Within DFT-r2SCAN, Lu3Cu4Si4 (Immm) is found to have a V/N of 15.8 Å³ per atom.
cubic Rb$_2$KGdCl$_6$ (#225) was studied in DFT-r2SCAN, where its density equals 2.75 g/cm^3, its energy relative to competing phases equals 51 meV per atom and its E$_{coh}$ equals 3.81 eV atom⁻¹.
Within DFT (LDA), InGa2N3 (P3m1) (on the lattice of InAl2N3) is found to have a computed direct gap E$_g$,dir of 0.732 eV.
tetragonal Zr$_4$SiP (#97) was studied in DFT-r2SCAN, where its magnetic moment equals 0.00 Bohr magnetons per atom.
Within DFT-PBE, a sheet of NbMoS4 (C2/m) (1 layer) is found to have a N(E) within ~0.2 eV of E$_F$ of 0.525 states/eV per atom.
Within DFT-r2SCAN, cubic La₃AsBr₃ (Pm3̄m, #221) is found to have a r2SCAN electron-phonon resistivity at 300 K in the lowest-resistivity direction of 37.88 μΩ cm, a maximum-to-minimum directional resistivity ratio from the r²SCAN functional of 1, an electron-phonon resistivity at 77 K in the Ziman approximation of 8.16 μΩ cm, a temperature coefficient of the phonon-limited resistivity at 300 K in r2SCAN of 0.34 % per K, an electron transport lifetime τ$_{tr}$ at 300 K (Drude model, r2SCAN) of 7.7 fs and a ħω_p (r²SCAN) of 4.10 eV.
A neutral O vacancy (site 1 of 2) in hexagonal WO3 (P6/mmm) (24-atom cell) was studied in DFT-PBEsol, where its mean radial displacement of the defect's first coordination shell (positive outward) equals 0.172 Å and its maximum host-atom displacement equals 0.345 Å.
rhombohedral Mn$_2$Fe$_3$Ge$_2$ (#160) was studied in DFT-PBE, where its computed bandgap equals 0.00 eV.
Within r2SCAN+rVV10, triclinic Tc$_4$O$_{11}$F$_6$ (#2) is found to have a V/N of 12.7 Å³ per atom.
Within DFT-r2SCAN, hexagonal Cs$_2$Pt (#194) is found to have a density of 6.71 g/cm^3 and an E$_{coh}$ of 2.43 eV atom⁻¹.
In experiments on BaHfN2 (P4/nmm), the band gap is 2.17 eV (polycrystal, optical absorption edge). Within DFT-PBE, tetragonal BaHfN$_2$ (#129) is found to have a computed bandgap of 1.30 eV.
As measured, unstrained ZnSe (F-43m) has a band gap of 2.6 eV (0 K). Within HSE06@PBE, zinc blende ZnSe (#216) (-0.8% biaxial strain in the (001) plane) is found to have a computed direct gap E$_g$,dir of 2.400 eV.
tetragonal CaGeN$_2$ (#122) was studied in r2SCAN+rVV10, where its density equals 4.50 g/cm^3, its energy relative to competing phases equals -141 meV per atom and its E$_{coh}$ equals 4.83 eV atom⁻¹.
triclinic NiSb$_2$Si$_2$O$_{10}$ (#2) was studied in r2SCAN+U, where its density equals 4.77 g/cm^3 and its energy relative to competing phases equals 100 meV per atom.
monoclinic Cu$_2$SiSe$_3$ (#9) was studied in r2SCAN+rVV10, where its V/N equals 20.4 Å³ per atom.
Experimentally, ZnS (F-43m) has a volume of 19.78 Å³/atom (diffraction). sphalerite (ZnS) was studied in PET-MAD-S 1.6 (machine-learned potential), where its V/N equals 19.6 Å³ per atom.
Within DFT-r2SCAN, orthorhombic NaHfF$_5$ (#62) is found to have a static k value of 6.2.
Within r2SCAN+rVV10, NaSeH (R3m) is found to have a conduction-band density of states effective mass of 0.29 m0, a smallest principal value of the conduction-band effective mass tensor of 0.27 m0, a m*$_e$ along the heaviest axis of 0.35 m0, an interband spacing to the next-higher band at the electron band edge of 3.67 eV, a hole density-of-states effective mass of 5.00 m0 and a minimum eigenvalue of the hole effective-mass tensor of 0.90 m0.
KNi2AlO6 (P-31m) was studied in r2SCAN+rVV10, where its density equals 3.63 g/cm^3, its energy relative to competing phases equals 19 meV per atom and its E$_{coh}$ equals 4.93 eV atom⁻¹.
Within r2SCAN+rVV10, rhombohedral MoPo$_3$O$_9$ (#148) is found to have a magnetic moment of 0.00 Bohr magnetons per atom.
tetragonal Ra$_2$SrCl$_6$ (#139) was studied in r2SCAN+rVV10, where its magnetic moment equals 0.00 Bohr magnetons per atom.
triclinic MgMn$_3$NCl$_5$ (#2) was studied in r2SCAN+U+rVV10, where its largest local moment equals 4.05 Bohr magnetons, its J$_s$ equals 0.00 T and its energetic preference for ferromagnetism over the lowest-lying alternative ordering equals -169.5 meV per magnetic atom.
Within mBJ, tetragonal KCdBi (#129) is found to have a computed direct gap E$_g$,dir of 0.235 eV.
orthorhombic AsCl$_5$ (#59) was studied in rev-vdW-DF2, where its magnetic moment equals 0.00 Bohr magnetons per atom.